We ran r2SCAN on the (010) Cu2CdGeSe3S surface (space group Cm) (top layer a half layer of CuSe, then CuSe, from the bulk band edges) and found that its E_vac − E_CBM is 5.19 eV.

When rooseveltite (BiAsO4) is calculated with r2SCAN, the first moment of the normalized bismuth partial phonon density of states is 89 1/cm, the first moment of the normalized arsenic partial phonon density of states is 324 1/cm and the first moment of the normalized oxygen partial phonon density of states is 434 1/cm.

When the (0001) RbTbTe2 surface (space group R-3m) is calculated with r2SCAN+rVV10 (remark: 4f levels left out), the valence band maximum below the vacuum level is 1.70 eV.

When HfCoSi (space group P4/nmm) is calculated with r2SCAN, the average Bader volume of Hf is 14.4 Å³, the average Bader volume of Co is 12.1 Å³ and the average Bader volume of Si is 16.9 Å³.

We ran r2SCAN on CeFe2Al10 (space group Cmcm) and found that its dNN(Fe–Al) is 2.51 Å, its dNN(Al–Al) is 2.57 Å and its dNN(Ce–Al) is 3.13 Å.

We ran r2SCAN on YZnAsS (space group R-3m) and found that its Vzz at the As nucleus is -5.02 ×10²¹ V/m², its As-site field-gradient asymmetry parameter is 0.00, its magnitude of CQ(As) is 37.8 MHz, its highest As NQR frequency is 18.9 MHz, its Vzz at the S nucleus is -0.127 ×10²¹ V/m² and its S-site field-gradient asymmetry parameter is 0.00.

When Li4FeW2SbO12 (space group P1) is calculated with r2SCAN+U, the maximum sphere-projected spin moment is 3.96 Bohr magnetons.

When the (001) MnP-type FeAs surface (8.9-Å-thick slab) is calculated with HSE06 (remark: not the ground state), the N(E) within ~0.2 eV of EF is 0.197 states/eV per atom, the spin polarisation of the electronic states near the Fermi level is 56.45 % and the largest on-site spin moment is 2.885 Bohr magnetons.

When substitutional Ge on the As site in MgAs4 (space group P41212) (on the 8b lattice site at 0.07, 0.68, 0.8) is calculated with r2SCAN with HSE06 band edges, the (0/-1) defect level above the top of the valence band is 0.07 eV and the (0/-1) defect level below the bottom of the conduction band is 1.40 eV.

We ran r2SCAN+rVV10 on NdTe2 (space group P4/nmm) and found that its absorptive part ε2 of the interband dielectric function averaged from 800 to 2500 nm is 2.1.

When FeSnF6 (space group P-1) is calculated with HSE06, the largest sphere-integrated Fe moment magnitude is 3.50 Bohr magnetons.

When YbCuPb (space group P63/mmc) is calculated with r2SCAN, the L* (CIELAB colour) is 78, the CIELAB a* is -1, the CIELAB yellow-blue coordinate b* is 4 and the CIELAB chroma is 5.

We ran HSE06 on 15R-SiC (space group R3m) and found that its computed Eg is 2.85 eV. As measured, SiC (R3m) has a band gap of 3.0 eV (15R, indirect).

We ran r2SCAN on ScTa2Ru (space group Immm) and found that its average partial charge on scandium by Bader partitioning is 1.46 e, its average partial charge on tantalum by Bader partitioning is 0.08 e and its average partial charge on ruthenium by Bader partitioning is -1.62 e.

We ran MACE-MPA-0 (machine-learned potential) on BaY2O2 (space group I4/mmm) and found that its wavenumber of the lowest-lying optical phonon at the Brillouin zone centre (negative if imaginary) is 29.91 1/cm.

We ran r2SCAN + SOC on SrRh2Ge2 (space group I4/mmm) (remark: The undoped crystal's own electrons and holes change the coefficient by 10 μV/K or more up to 10²¹ per cm³ at 300 K, up to 10²¹ at 600 K and up to 10²¹ at 900 K, and the second set's often at heavier doping and lower temperature too. Those values, of which some even have their sign reversed, hang on the overlap, and on giving electrons and holes the same relaxation time) and found that its undoped electrical conductivity over relaxation time at room temperature is 340 ×10¹⁸ per Ω m s, its undoped electrical conductivity over relaxation time at 600 K is 330 ×10¹⁸ per Ω m s and its undoped electrical conductivity over relaxation time at 900 K is 330 ×10¹⁸ per Ω m s.

We ran r2SCAN with HSE06 band edges on substitutional F on the Te site in Cu2MgSiTeSe3 (space group Cm) (optimal growth conditions for forming the defect) and found that its formation energy at the VBM for charge state +1 is 1.18 eV and its formation energy at the VBM for charge state -1 is 3.46 eV.

We ran r2SCAN0 on α-Li3N and found that its volume is 10.7 Å^3/atom. In experiments on it, the volume is 11.36 Å³/atom (diffraction).

We ran HSE06 + SOC on an Al0.8125Ga0.1875As0.625Sb0.375/InAlAs (In content 50%) heterostructure grown on InP(001) and found that its conduction band step from Al0.8125Ga0.1875As0.625Sb0.375 to In0.5Al0.5As is -0.379 eV, its valence band step from In0.5Al0.5As to Al0.8125Ga0.1875As0.625Sb0.375 is 0.286 eV, its computed band gap of Al0.8125Ga0.1875As0.625Sb0.375 is 1.522 eV and its computed band gap of In0.5Al0.5As is 1.429 eV.

When Sr6ZnTc2O12 (space group C2/m) is calculated with r2SCAN, the Vzz at the Zn nucleus is -3.34 ×10²¹ V/m², the Zn-site field-gradient asymmetry parameter is 0.08, the magnitude of CQ(Zn) is 9.86 MHz, the highest Zn NQR frequency is 2.95 MHz, the Vzz at the Tc nucleus is -3.30 ×10²¹ V/m² and the Tc-site field-gradient asymmetry parameter is 1.

When Sr2CuAg (space group Amm2) is calculated with r2SCAN, the imaginary part of the interband dielectric function at 3 eV is 4.2 and the imaginary part of the interband dielectric function at 5 eV is 1.6.

We ran HSE06 on Na2MnI5 (space group Cm) and found that its computed Eg is 0.07 eV.

We ran r2SCAN+rVV10 on CuAu2SbTe4 (space group I-42m) and found that its formation energy from the elements is 0.02 eV/atom.

When SnCd4SeTe4 (space group R3m) is calculated with r2SCAN (remark: without LO-TO splitting), the ω_max(Γ) is 170 1/cm.